Compound	Space group	Functional	Remark	Result	experiment
YMg3AsP2	#166	r²SCAN+rVV10	-	calculated least direct gap 1.42 eV	-
RaNiAtO6	#5	r²SCAN+U	-	mean electron mass 2.90 electron masses	-
Nb2Ge	Fddd	r2SCAN	-	net moment 0.00 μB per atom	-
La5Ru2Au	#140	r2SCAN	-	width of hyperbolic range 0.00 eV; mean interband ε2 from 800 to 2500 nm 52	-
NiAs-type chromium monoselenide	-	r2SCAN	without LO-TO splitting	top optical phonon 245 cm⁻¹	-
PtAu3	#187	HSE06	-	calculated band gap 0.00 eV	-
Ca4AsPO	I4mm	r²SCAN+SOC	-	undoped Seebeck coefficient with scattering by density of states (900 K) -837 μV/K	-
Zr6FeAl2	#189	r2SCAN	-	volume 20.3 Å³ per atom	volume 20.29 Å³/atom (diffraction)